[r2SCAN+U] TiVO4 (Pm, monoclinic): VB effective density of states at 300 K = 2.6e+20 cm⁻³, separation of the two highest valence bands in the VBM spin channel = 0.00 eV, energy separation between the spin-up and spin-down valence-band maxima = 1.54 eV
[BEEF-vdW] Hf2Ti2C3 (I4/mmm, tetragonal) (remark: doubtful: it includes the strain energy of another functional's geometry): E_f = -0.76 eV/atom
[r2SCAN] SrCo2In9 (P6/mmm, hexagonal): unscreened plasma energy of the conduction electrons = 3.01 eV, minimum unscreened plasma energy over polarizations = 2.80 eV, energy of the lowest-lying plasmon = 11.83 eV, plasmonic FOM (−Re ε/Im ε) at 633 nm = 0.08, absorptance averaged over the solar spectrum in the opaque limit = 38 %, daylight transmittance of a 10 nm film = 14 %
[HSE06] chalcopyrite cadmium silicon phosphide, vacant cadmium site (remark: further charges may be stable): (2+/-) charge transition level above the VBM = 0.26 eV, (2+/-) charge transition level below the CBM = 1.75 eV, (-/2-) charge transition level above the VBM = 0.67 eV, (-/2-) charge transition level below the CBM = 1.35 eV
[r2SCAN] KTaO3 (Pm-3m): static dielectric constant κ = 404.0 [experimental value: static permittivity 242 (298 K, at 200 kHz)]
[r2SCAN] Hf15SiO32 (P1, triclinic): 24 component of the elastic stiffness tensor in Voigt notation = -11.2 GPa, 25 component of the elastic stiffness tensor in Voigt notation = -11.9 GPa, 26 component of the elastic stiffness tensor in Voigt notation = -6.9 GPa, 34 component of the elastic stiffness tensor in Voigt notation = -17.2 GPa, 35 component of the elastic stiffness tensor in Voigt notation = -23.9 GPa, 36 component of the elastic stiffness tensor in Voigt notation = -27.7 GPa
[r2SCAN+rVV10] LiTlO (Pmmn, orthorhombic): NN Li–O separation = 1.91 Å, NN Tl–O separation = 2.37 Å
[r2SCAN + SOC] Y3Co2Au (P4/mmm, tetragonal): Co orbital magnetic moment (spin quantization axis along c) = 0.056 Bohr magnetons, orbital magnetic moment of cobalt with spins along the a axis = 0.064 Bohr magnetons
[r2SCAN] Ag2MnSnS4 (I-42m, tetragonal): average Ag vibrational frequency ωav = 66 cm^-1, average Mn vibrational frequency ωav = 155 cm^-1, average Sn vibrational frequency ωav = 140 cm^-1, average S vibrational frequency ωav = 242 cm^-1
[r2SCAN] CeSn3 (Pm-3m, cubic), (110) surface, outermost layer half a layer of Sn, subsurface CeSn: on-site magnetic moment μ of the outermost Ce atoms = 1.02 Bohr magnetons
[r2SCAN] La5Mg2In (I4/mmm, tetragonal): La 5d PDOS at EF (states/eV/La atom) = 1.40, La 4f PDOS at EF (states/eV/La atom) = 0.13, In 5s PDOS at EF (states/eV/In atom) = 0.018, In 5p PDOS at EF (states/eV/In atom) = 0.69
[r2SCAN] La2AgGa (P4/mmm) (remark: metallic, and in good metals electrons carry most of the heat): bulk modulus divided by modulus of rigidity = 2.84, longitudinal wave speed cL = 3.39 km s⁻¹, transverse acoustic velocity = 1.66 km s⁻¹, average speed of sound = 1.86 km s⁻¹, ΘD = 184 K, amorphous limit of the lattice thermal conductivity = 0.41 W/(m K)
[r2SCAN] BaSrAg3 (Cmcm, orthorhombic), (021) surface, outermost layer Ag (out of BaAg), subsurface Ba (out of BaAg) and Ag: surface energy per unit area = 0.68 J/m²
[r2SCAN] niobium arsenide (I41md, tetragonal): calculated bandgap energy = 0.00 eV [experimental value: band gap 0 eV (a metal, no gap)]
[r2SCAN] BaMgZnGe2 (I-4m2): number of 4p electrons per germanium atom in filled states = 3.9, DOS-weighted average of E − EF over occupied Ge 4p states = -2.66 eV
[r2SCAN] Hf2ZrZn3 (P4/mmm, tetragonal): mean Bader charge on hafnium atoms = 1.07 e, mean Bader charge on zirconium atoms = 1.08 e, mean Bader charge on zinc atoms = -1.08 e
[r2SCAN] Th6Mg23 (Fm-3m, cubic): lattice vibrational free energy at 50 K = 31 meV per atom, lattice vibrational free energy at 100 K = 26 meV per atom, lattice vibrational free energy at 200 K = 7 meV per atom, lattice vibrational free energy at 298 K = -24 meV per atom, lattice vibrational free energy at 600 K = -161 meV per atom, lattice vibrational free energy at 1000 K = -401 meV per atom
[HSE06] Ru3Rh (Imm2, orthorhombic), (100) surface, 4.0 Å film: vacuum work function = 4.47 eV
[r2SCAN+U] MgNiMnF6 (P42nm, tetragonal) (remark: the magnetic order is undecided): magnetic moment = 0.00 μB per atom
[r2SCAN] HfSn(BO3)2 (R-3, rhombohedral): calculated Eg^dir (with SOC) = 4.04 eV
[r2SCAN shifted to the HSE06 gap + SOC] RbPb2YF8 (Pmmm): refractive index n (λ → ∞) = 1.67, electronic dielectric constant = 2.79, refractive index at a wavelength of 589 nm = 1.69, Δn (long-wavelength limit) = 0.019, double refraction for 589 nm light = 0.020, Abbe's number = 40
[PET-MAD-S 1.6 (machine-learned potential)] In2Al2N3As (Pm, monoclinic), -2% biaxial strain in the (001) plane: mean atomic volume = 14.9 Å³ per atom
[r2SCAN] Ba2CaBi2CuF14 (C2/c, monoclinic): density of states effective mass for electrons = 19 m_e, effective density of states in the conduction band at 300 K = 2.1e+21 cm⁻³, energy separation to the next conduction band of the same spin = 0.00 eV, spin splitting between the conduction band edges = 3.07 eV, mdh* = 17 m_e, VB effective density of states at 300 K = 1.7e+21 cm⁻³
[r2SCAN] La3Si5 (P-62c, hexagonal): reflectivity for light of wavelength 450 nm = 51 %, reflectivity for light of wavelength 550 nm = 49 %, reflectivity for light of wavelength 633 nm = 52 %, reflectivity for light of wavelength 650 nm = 52 %